DFT results

## NaTlO2 (R-3m), at 1.5 GPa
DFT-PBEsol results
computed energy band gap: 0.68 eV

## NaSrAgC4 (R3m)
DFT-r2SCAN results
computed energy band gap: 3.13 eV

## rhombohedral NaHF2 (#166)
HSE06@PBE results
computed energy band gap: 9.15 eV

## monoclinic YInGaSb3 (#12)
HSE03 results
computed energy band gap: 0.00 eV

## monoclinic K2Ge2O5 (#9)
DFT-HSE06 results
computed energy band gap: 4.66 eV

## monoclinic Sn3SiO8 (#12)
DFT-HSE06 results
computed energy band gap: 2.70 eV

## tetragonal ZrO2(100) slab, film thickness 9.1 Å
HSEsol results
computed energy band gap: 4.33 eV
lab value: bulk ZrO2 (tetragonal, P42/nmc): band gap = 5.8 eV

## cubic Sr2CaTeO6 (#225)
r2SCANh results
computed energy band gap: 5.33 eV
lab value: Sr2CaTeO6 (monoclinic double perovskite, P21/c): band gap = 3.75 eV (ceramic, UV-vis diffuse reflectance)

## hexagonal CaO (#194)
DFT-r2SCAN results
computed energy band gap: 3.70 eV
lab value: CaO (NaCl type, Fm-3m): band gap = 7.0 eV (approximate value)

## YMg3Al5Si3N12 (P1)
DFT-r2SCAN results
computed energy band gap: 4.28 eV

## tetragonal ZnGa2O4 (#122)
DFT-HSE06 results
computed energy band gap: 3.79 eV

## tetragonal MgZnSe2 (#115)
HSE06@PBE results
computed energy band gap: 2.82 eV